First-principles data

Q: What does harmonic phonons in HSE06 (as a correction to r2SCAN's) give for SrCd3O4 in Cmmm?
A: The vibrational contribution to the entropy at T = 298 K at the HSE06 level is 228.8 J/(mol K), the heat capacity at 298 K in the harmonic approximation (HSE06) is 177.6 J/(mol K), the first phononic band gap edge ratio ω_top/ω_bottom from HSE06 (1 when there is no gap) is 1, the maximum HSE06 phonon frequency at Γ (no NAC) is 490 cm^-1, the HSE06 most negative phonon frequency (0 if no imaginary modes) is 0 cm^-1 and the lowest ω_opt(Γ) from HSE06 (< 0 if imaginary) is 87 cm^-1.

Q: What does PBEsol+DMFT give for orthorhombic Ni1 Sc1 W1 in #74?
A: The Sommerfeld coefficient is 13.101 mJ/(mol K²).

Task: estimate the DFT (PBEsol) result for hexagonal Al1 W1 in #187.
Answer: lowest zone-center optical phonon frequency (negative if imaginary) 183.8 cm^-1, average linear CTE at 300 K 7.260 ×10⁻⁶ K⁻¹, basal-plane linear expansion coefficient α⊥ at 300 K 7.779 ×10⁻⁶ K⁻¹, CTE ∥ c at 300 K 6.224 ×10⁻⁶ K⁻¹, average Grüneisen parameter at 300 K 1.842 and isobaric heat capacity Cp at T = 300 K 46.52 J/(mol K)

Q: What does DFT (r2SCAN) give for rhombohedral B1 Ba2 Ga1 Pt6 in #166?
A: The hull distance is 38 meV atom⁻¹, the cohesion energy is 5.45 eV per atom, the total DOS at the Fermi energy is 0.39 per eV per atom, the unenhanced Sommerfeld coefficient γ is 9.2 mJ/(mol K²), the volumetric mass density is 13.03 g/cm3 and the ΔHf (incl. SOC) is -0.689 eV per atom.

Task: estimate the r2SCAN, harmonic, at constant volume result for rhombohedral O12 Sc6 Te1 in #148.
Answer: r2SCAN harmonic phonon heat capacity at 298 K 352 J/(mol K)

Task: estimate the DFT (r2SCAN) result for KNO₃ phase IV in #62.
Answer: vibrational entropy at 50 K 14.5 J/(mol K), vibrational entropy at 100 K 46.0 J/(mol K), vibrational entropy at 200 K 91.5 J/(mol K), vibrational entropy at 298 K 123.0 J/(mol K), vibrational entropy at 600 K 189.0 J/(mol K) and vibrational entropy at 1000 K 245.5 J/(mol K)
In the lab, it shows a standard entropy of 133.1 J/(mol K) (298.15 K, evaluated compilation).

Q: What does DFT (r2SCAN) give for monoclinic Co2 Ir1 Y6 in #12?
A: The hull distance is 66 meV atom⁻¹, the cohesion energy is 4.84 eV per atom, the total DOS at the Fermi energy is 0.62 per eV per atom, the unenhanced Sommerfeld coefficient γ is 13.14 mJ/(mol K²), the volumetric mass density is 6.55 g/cm3 and the ΔHf (incl. SOC) is -0.250 eV per atom.

Q: What does r2SCAN+rVV10 give for rhombohedral Ag1 Bi2 K5 in #166?
A: The molar heat capacity at constant volume at 50 K is 128.0 J/(mol K), the molar heat capacity at constant volume at 100 K is 174.4 J/(mol K), the molar heat capacity at constant volume at 200 K is 192.8 J/(mol K), the molar heat capacity at constant volume at 298 K is 196.0 J/(mol K), the molar heat capacity at constant volume at 600 K is 198.4 J/(mol K) and the molar heat capacity at constant volume at 1000 K is 199.2 J/(mol K).